First-principles data

Within r2SCAN+U shifted to the HSE06 gap, Mn₃Cr₂TiP₆O₂₄ [P1] is found to have a n(0) of 1.93, an electronic contribution to the dielectric constant of 3.73, an index of refraction n for 589 nm light of 1.90, a Δn (long-wavelength limit) of 0.077, a birefringence (λ = 589 nm) of 0.117 and an energy at which direct absorption first reaches 1 per micrometre of 1.40 eV.
Ba(OH)Br·4H2O [P-1] was studied in r2SCAN+rVV10, where its hull distance equals 4 meV/atom, its cohesive energy per atom equals 3.81 eV per atom and its crystallographic density Dx equals 2.86 g/cm3.
Within PET-OMAD-S (machine-learned potential), the CuAg₃La₄(110) surface [P4/mmm] (film thickness 5.2 Å) is found to have a surface energy of 0.7 J/m².
SnHfO₄ [Cmmm] was studied in r²SCAN, where its orientationally averaged coefficient of linear thermal expansion αL at room temperature from fully quasiharmonic r²SCAN calculations equals 3.3 ppm/°C, its absolute ratio of negative- to positive-Grüneisen mode contributions to thermal expansion at room temperature, calculated with r²SCAN equals 12 %, its minimum eigenvalue of the thermal expansion tensor at room temperature calculated with r2SCAN equals 2.1 ppm/°C and its maximum directional CTE α_max (r2SCAN, 300 K) equals 4.9 ppm/°C.
Within r2SCAN+U, TiInO₃ [P6₃/mmc] is found to have a cell volume per atom of 12 Å³/atom.
Substitutional Ta on the Mo site (TaMo) in P-copper(I) tetrathiomolybdate was studied in r2SCAN+rVV10 with HSE06 band edges, where its unpaired-spin count for q = 0 equals 1 and its unpaired-spin count for q = -1 equals 0.00.
Within r²SCAN, Bi2O2Te [I4/mmm] is found to have a hull distance of 0.0 meV/atom, a cohesive energy per atom of 3.46 eV per atom, a crystallographic density Dx of 9.43 g/cm3 and a ΔHf (incl. SOC) of -0.781 eV per atom.
Substitutional Ga on the Ge site (GaGe) in Al₂BaGe₂O₈ feldspar (8f (0.14, 0.07, 0.89)) was studied in r2SCAN with HSE06 band edges, where its photoluminescence linewidth at room temperature for recombination of a conduction-band electron with the defect in charge state 0 equals 0.80 eV.
Within r2SCAN+rVV10 with HSE06 band edges, substitutional O on the Sb site (OSb) in AlCdSbS [R3m] (growth conditions giving the lowest defect formation energy) is found to have a defect formation energy of the +1 charge state for EF at the valence band edge of 2.12 eV, a defect formation energy of the 0 charge state for EF at the valence band edge of 3.09 eV and a defect formation energy of the -1 charge state for EF at the valence band edge of 3.84 eV.
Within HSEsol, the (001) surface of HfTaSi [I4/mmm] (7.2 Å film) is found to have a theoretical bandgap energy of 0.0 eV.
Ca4GaSb [Pnma] was studied in r²SCAN, where its occupation n_5p per Sb atom equals 5.0 and its occupied Sb 5p band center relative to the valence band maximum equals -2.58 eV.
Within HSE06, the GdRbSe₂(101̄4) surface [R3̄m] (outermost layer Se, subsurface RbGd, from the bulk band edges) is found to have a surface electron affinity (EA) of 2.3 eV.
Within r²SCAN, Sn₃Pd₄Y [Pm] is found to have a bulk modulus of 113 GPa.
Within r2SCAN+U, MnIn2F8 [C2/m] is found to have an electron effective mass at 19° from the a axis of 0.47 m_e, an effective mass of electrons along the crystallographic b axis of 0.49 m_e and an electron effective mass in a direction tilted 19 degrees from the perpendicular to the ab plane of 0.58 m_e.
Within r2SCAN+rVV10, La2Te4SeS [Amm2] (at 600 K) is found to have a 50% thermal conductivity accumulation frequency at 100 nm grain size of 69 cm⁻¹ and a 90% thermal conductivity accumulation frequency at 100 nm grain size of 120 cm⁻¹.
Within r2SCAN with HSE06 band edges, a missing O atom (VO) in Sr₂B₅O₉(OH)·H₂O [P1] (Wyckoff site 1a, x = 0.44, y = 0.85, z = 0.92) (remark: further charges may be stable) is found to have a (2+/0) defect level above the top of the valence band of 3.84 eV and a (2+/0) defect level below the bottom of the conduction band of 3.11 eV.
The H interstitial (Hᵢ) in ZnSrAsF [P4/nmm] was studied in HSE06, where its (+/-) defect level above the top of the valence band equals 1.03 eV and its (+/-) defect level below the bottom of the conduction band equals 0.48 eV.
Electron transport in bismuth indate [Pcca] was studied in HSE06 with spin–orbit coupling, where its thermoelectric power (TEP) at 600 K with doping of 1e+18 per cubic centimetre equals -449 μV K⁻¹, its thermoelectric power (TEP) at 600 K with doping of 1e+19 per cubic centimetre equals -256 μV K⁻¹ and its thermoelectric power (TEP) at 600 K with doping of 1e+20 per cubic centimetre equals -95 μV K⁻¹.
La₃P₂S [P3̄m1] was studied in MACE-MPA-0 (machine-learned potential), where its enthalpy of formation equals -1.8 eV per atom.
Within r2SCAN+U, CrNa₂CsO₄ [I4̄2m] is found to have a hull distance of 27 meV/atom and a crystallographic density Dx of 3.70 g/cm3.
C38-type manganese aluminum germanide (biaxially strained by +2% in the (110) plane) was studied in r2SCAN+rVV10, where its cell volume per atom equals 15 Å³/atom. Experimentally, unstrained MnAlGe (P4/nmm) has a volume of 15.15 Å³/atom (diffraction).
Within HSE06, C₇H₄BrN [P2₁/c] is found to have a theoretical Eg^dir of 4.51 eV and a theoretical band gap with SOC of 4.49 eV.
orthorhombic GaScSr₂O₅ was studied in r²SCAN, where its magnitude of CQ(Sc) equals 33.8 MHz, its highest-frequency Sc NQR line equals 7.17 MHz, its Ga-site Vzz equals -8.24 ×10²¹ V/m², its EFG asymmetry parameter η at the Ga site equals 0.18, its magnitude of CQ(Ga) equals 34.1 MHz and its highest-frequency Ga NQR line equals 17.1 MHz.
Within r2SCAN+rVV10, KU2Se6 [C2/m] is found to have an enthalpy of formation of -1.4 eV per atom.
Within HSE06, Sn₇C [P4̄3m] (shear strain of +1.5% between the [001] and [110] directions) is found to have a density of states N(E) averaged over approximately EF ± 0.2 eV of 0.176 states/eV per atom, an E_strain of 0.653 meV/atom and a stress in shear of 0.494 GPa.
Within r²SCAN, ZnCu₂SiTe₃S [Cm] (at T = 600 K) is found to have a 50% thermal conductivity accumulation frequency at 100 nm grain size of 44 cm⁻¹ and a 90% thermal conductivity accumulation frequency at 100 nm grain size of 79 cm⁻¹.
Within ωB97X, AgGaGeSe4 [I-4] (+2.4% uniaxial strain along [100]) is found to have a theoretical smallest direct gap of 6.471 eV, an E_strain of 1.650 meV/atom and a uniaxial stress σ (positive in tension) of 0.901 GPa. When unstrained Ag0.5Ga0.5Ge0.5Se2 (alloy, I-42d) is measured, the band gap is 1.85 eV (optical absorption).
NpPb₂RbBr₈ [P2/m] was studied in r2SCAN+U, where its occupation n_4p per Rb atom equals 6.0, its occupied Rb 4p band center relative to the valence band maximum equals -10.01 eV, its occupation n_6s per Pb atom equals 2.0, its occupied Pb 6s band center relative to the valence band maximum equals -7.27 eV, its occupation n_6p per Pb atom equals 1.3 and its occupation n_6d per Np atom equals 1.7.
Within r²SCAN, Pt₅Pd₆Mg [Cmmm] is found to have an occupation n_4d per Pd atom of 9.3, a barycentre of the filled part of the Pd 4d band referenced to the Fermi energy of -2.74 eV, an occupation n_5d per Pt atom of 9.0 and a barycentre of the filled part of the Pt 5d band referenced to the Fermi energy of -2.98 eV.
KPbBr3 [R-3c] was studied in HSE06, where its crystallographic density Dx equals 4.158 g/cm3, its average nearest-neighbour interatomic distance equals 3.068 angstrom, its unit-cell parameter a equals 8.238 angstrom, its cell parameter along the c axis equals 19.82 angstrom and its mean distance d_avg of the 3 nearest atoms from the K site equals 3.269 angstrom.
Within r2SCAN+U, ZnMn2O6 [P-31m] (at 300 K) is found to have a median phonon group velocity (heat-carrying modes, minimum-κ direction) of 1.9 km/s and a median lifetime of heat-carrying phonons along the direction of lowest thermal conductivity of 4.8 ps.
Within r2SCAN+rVV10, C₄H₁₂Cl₄Se₂Te [P2₁/c] is found to have a mh* along b of 0.57 m_e, a hole eff. mass (11° from bc-plane normal) of 0.71 m_e and a hole effective mass mh* at 11° from [001] of 8.5 m_e.